Task: estimate the PET-OMat-S (machine-learned potential) result for Ga2B5As2Sb5 in #160.
Answer: elastic constant C44 36.76 GPa, Poisson's ratio (Hill average) 0.286, Vickers hardness (empirical estimate) 6.019 GPa, longitudinal speed of sound in a polycrystal 4.823 km/s, transverse speed of sound in a polycrystal 2.639 km/s and elastic Debye temperature 324.2 K

Task: estimate the LDA result for CuGa3As2Se2 in #115.
Answer: elastic constant C44 47.94 GPa, Poisson's ratio (Hill average) 0.285, longitudinal speed of sound in a polycrystal 4.704 km/s, transverse speed of sound in a polycrystal 2.578 km/s and elastic Debye temperature 306.7 K

Q: What does SevenNet-l3i5 (machine-learned potential) give for CdMg7S6Se2 in P3m1?
A: The elastic constant C44 is 14.79 GPa, the Poisson's ratio (Hill average) is 0.348, the longitudinal speed of sound in a polycrystal is 5.291 km/s, the transverse speed of sound in a polycrystal is 2.551 km/s and the elastic Debye temperature is 294.3 K.

Task: estimate the HSE06 result for YPtSn in F-43m.
Answer: elastic constant C44 27.86 GPa, Poisson's ratio (Hill average) 0.346, longitudinal speed of sound in a polycrystal 3.998 km/s, transverse speed of sound in a polycrystal 1.938 km/s and elastic Debye temperature 224.5 K

Q: What does PET-OMat-S (machine-learned potential) give for Ru8Ga in #139 (lattice parameters set to Cu8Ga values)?
A: The elastic constant C44 is 297.0 GPa, the Poisson's ratio (Hill average) is 0.316, the longitudinal speed of sound in a polycrystal is 7.818 km/s, the transverse speed of sound in a polycrystal is 4.053 km/s and the elastic Debye temperature is 587.6 K.

Q: What does PBEsol give for Pb2HfO4 in #135?
A: The elastic constant C44 is 13.59 GPa.

Q: What does PET-MAD-S 1.6 (machine-learned potential) give for ScPd3Au3 in R-3?
A: The elastic constant C44 is 30.07 GPa, the Poisson's ratio (Hill average) is 0.367, the longitudinal speed of sound in a polycrystal is 3.616 km/s, the transverse speed of sound in a polycrystal is 1.656 km/s and the elastic Debye temperature is 217.4 K.

Task: estimate the MACE-MPA-0 (machine-learned potential) result for NbIr2Rh in #123.
Answer: elastic constant C44 191.9 GPa and Poisson's ratio (Hill average) 0.276

In experiments on YVO4 (I41/amd), the C44 is 48.3 GPa. In experiments on YVO4 (I41/amd), the Poisson's ratio is 0.33 (single crystal, Nd-doped).
Q: What does r2SCAN give for zircon-type yttrium orthovanadate?
A: The elastic constant C44 is 49.98 GPa, the Poisson's ratio (Hill average) is 0.332, the longitudinal speed of sound in a polycrystal is 7.078 km/s, the transverse speed of sound in a polycrystal is 3.551 km/s and the elastic Debye temperature is 500.0 K.

Task: estimate the MACE-MPA-0 (machine-learned potential) result for Cu2Rh3Al5 in P4/mmm.
Answer: elastic constant C44 96.70 GPa, Poisson's ratio (Hill average) 0.305, longitudinal speed of sound in a polycrystal 6.043 km/s, transverse speed of sound in a polycrystal 3.200 km/s and elastic Debye temperature 448.9 K

Q: What does PBEsol give for Pb2I3Br in P-3m1?
A: The elastic constant C44 is 1.03 GPa.

Task: estimate the PET-OMat-S (machine-learned potential) result for CaLuTeSe in #160.
Answer: elastic constant C44 44.04 GPa, Poisson's ratio (Hill average) 0.262, longitudinal speed of sound in a polycrystal 3.792 km/s, transverse speed of sound in a polycrystal 2.153 km/s and elastic Debye temperature 238.1 K